{"formula": "CaSn2", "sg": "P21/m, #11", "xc": "HISS", "V/N [Å3/atom]": 27.7}
{"formula": "Ta4P5", "sg": "I4/m, #87", "xc": "r2SCAN+rVV10", "density of electronic states g(E) within roughly 0.2 eV on either side of the Fermi level [states/eV per atom]": 0.442}
{"formula": "SmIr3B2", "sg": "P6/mmm, #191", "xc": "r2SCAN", "Re(ε) at 633 nm": 9.7, "imaginary part of the dielectric function at 633 nm": 21}
{"formula": "β-GaS", "sg": "P63/mmc, #194", "expt.": "C11 = 155 GPa (β, neutron scattering), C12 = 33.4 GPa (Brillouin scattering by Polian et al.), C13 = 14.3 GPa (single crystal)", "xc": "PBEsol", "shear modulus (isotropic average) [GPa]": 15.1, "aggregate Young's modulus [GPa]": 36.8, "isotropic transverse contraction ratio": 0.219, "second-order elastic constant C11 [GPa]": 110, "second-order elastic constant C12 [GPa]": 27.4, "second-order elastic constant C13 [GPa]": 3.7}
{"formula": "Zr4NbC4", "sg": "I4/m, #87", "xc": "r2SCAN", "spectral reflectance R(λ) at 450 nm [%]": 40, "spectral reflectance R(λ) at 550 nm [%]": 43, "spectral reflectance R(λ) at 633 nm [%]": 48, "spectral reflectance R(λ) at 650 nm [%]": 48}
{"formula": "Zn3O2(CO3)", "sg": "Pbam, #55", "xc": "r2SCAN+rVV10", "calculated bandgap [eV]": 2.38}
{"formula": "chalcopyrite CuAlTe2(102) surface", "case": "top layer CuAlTe2, then CuAlTe2, from the bulk band edges", "xc": "HSE06", "E_vac − E_VBM [eV]": 5.39}
{"formula": "Na2ZnBr4", "sg": "Pnma, #62", "xc": "G₀W₀@r2SCAN (with r2SCAN's spin-orbit coupling added)", "calculated lowest direct energy gap at the G0W0 level including spin–orbit interaction [eV]": 6.51, "calculated energy of the minimum direct gap above E_g in G₀W₀ with SO coupling [eV]": 0.00}
{"formula": "C13H10BrNO2", "sg": "P-1, #2", "xc": "r2SCAN+rVV10", "second-order elastic constant C44 [GPa]": 8.6, "second-order elastic constant C55 [GPa]": 4.5, "second-order elastic constant C66 [GPa]": 5.9, "second-order elastic constant C14 [GPa]": 1.4, "second-order elastic constant C15 [GPa]": -0.2, "second-order elastic constant C16 [GPa]": -1.2}
{"formula": "Rb2GeBr2I2", "sg": "I4/mmm, #139", "case": "+2% (001) biaxial strain", "xc": "LDA", "CBM effective mass [m₀]": 0.17}
{"formula": "Pu(BH4)2", "sg": "R-3m, #166", "xc": "r2SCAN", "remark": "without LO-TO splitting", "maximum zone-center phonon frequency (no LO-TO splitting) [1/cm]": 2536}
{"formula": "1T-ZrS2", "case": "temperature: 600, bands: hse06, carriers: holes, doping: 19", "xc": "AMSET without the carriers' screening of phonons (r2SCAN's bands fitted to HSE06's, with spin-orbit coupling)", "Seebeck coefficient calculated with AMSET at 600 K and a hole concentration of 10¹⁹ cm⁻³ [μV/K]": 437, "maximum p-type power factor at 600 K from AMSET [μW/(cm K²)]": 8.2, "(S²σ)_max for hole doping along the highest-PF axis (AMSET, T = 600 K) [μW/(cm K²)]": 11.2, "best-to-worst-axis S²σ ratio at 600 K from AMSET, at the hole concentration that maximises the best-axis S²σ": 2.1, "ZT_max (p-type, T = 600 K, κ_ph assumed)": 0.34}
{"formula": "trigonal CaMg2Sb2(10-11) on top of monoclinic Nb2O5(100)", "xc": "r2SCAN+rVV10 with HSE06 band edges", "barrier height for holes going from CaMg2Sb2 to Nb2O5 [eV]": 3.96, "barrier height for electrons going from Nb2O5 to CaMg2Sb2 [eV]": 1.03}
{"formula": "CoNi2Sn4", "sg": "R-3m, #166", "xc": "r2SCAN", "compression modulus [GPa]": 102}
{"formula": "ScPo", "sg": "R-3m, #166", "xc": "r2SCAN", "formation energy per atom [eV per atom]": -0.94}
{"formula": "monoclinic La2SiO5", "xc": "r2SCAN", "maximum phonon frequency [1/cm]": 987, "highest zone-centre LO frequency [1/cm]": 987, "average phonon frequency [1/cm]": 373, "T_D derived from the average phonon frequency [K]": 715, "widest gap in the phonon density of states [1/cm]": 223, "ZPE [meV atom⁻¹]": 69.3}
{"formula": "Ga6P5As", "sg": "Pmm2, #25", "xc": "r2SCAN", "lowest q = 0 optical phonon frequency ν_opt (minus sign if imaginary) [1/cm]": 70.67, "κ_l,avg (300 K) [W/m-K]": 51.61, "direction-averaged lattice contribution to the thermal conductivity at 300 K with every element isotopically pure [W/m-K]": 53.94}
{"formula": "YCo3C", "sg": "Pm-3m, #221", "xc": "r2SCAN", "spectral reflectance R(λ) at 450 nm [%]": 42, "spectral reflectance R(λ) at 550 nm [%]": 49, "spectral reflectance R(λ) at 633 nm [%]": 52, "spectral reflectance R(λ) at 650 nm [%]": 51}
{"formula": "SnSi2", "sg": "Imm2", "xc": "r2SCAN", "V/N [Å3/atom]": 24.6}
{"formula": "NaGaCl4", "sg": "P212121", "xc": "r2SCAN+rVV10", "band-gap shift per unit pressure [meV/GPa]": 8.8, "calculated derivative of the band gap with respect to ln V [eV]": -0.15, "calculated dE_g^dir/d ln V [eV]": -0.16, "K [GPa]": 16.5}
{"formula": "Pd5Au", "sg": "C2/m, #12", "xc": "r2SCAN", "μ_0M [T]": 0.21, "degree of spin polarisation at the Fermi energy [%]": -66}
{"formula": "Ag3VSe4", "sg": "Pmn21, #31", "xc": "r2SCAN+rVV10 shifted to the HSE06 gap", "refractive index along the a axis at 589 nm": 3.86, "n_b(589 nm)": 3.26, "refractive index n_c at 589 nm": 3.59}
{"formula": "B35 FeGe", "case": "temperature: 300 K", "xc": "r2SCAN", "remark": "metallic, and in good metals electrons carry most of the heat; the lattice part leaves out scattering by electrons, so may be too high", "lattice thermal conductivity along the a axis [W/m-K]": 8.2, "lattice thermal conductivity along [010] [W/m-K]": 8.2, "κ_lat (c axis) [W/m-K]": 9.5}
{"formula": "Cu2MgSiTe3S", "sg": "Cm, #8", "xc": "r2SCAN+rVV10 and r2SCAN", "remark": "signs depend on the cell's orientation", "e11 coefficient [C/m²]": -0.05, "e12 coefficient [C/m²]": 0.00, "e13 coefficient [C/m²]": 0.00, "e15 coefficient [C/m²]": -0.02, "e24 coefficient [C/m²]": 0.13, "e26 coefficient [C/m²]": 0.06}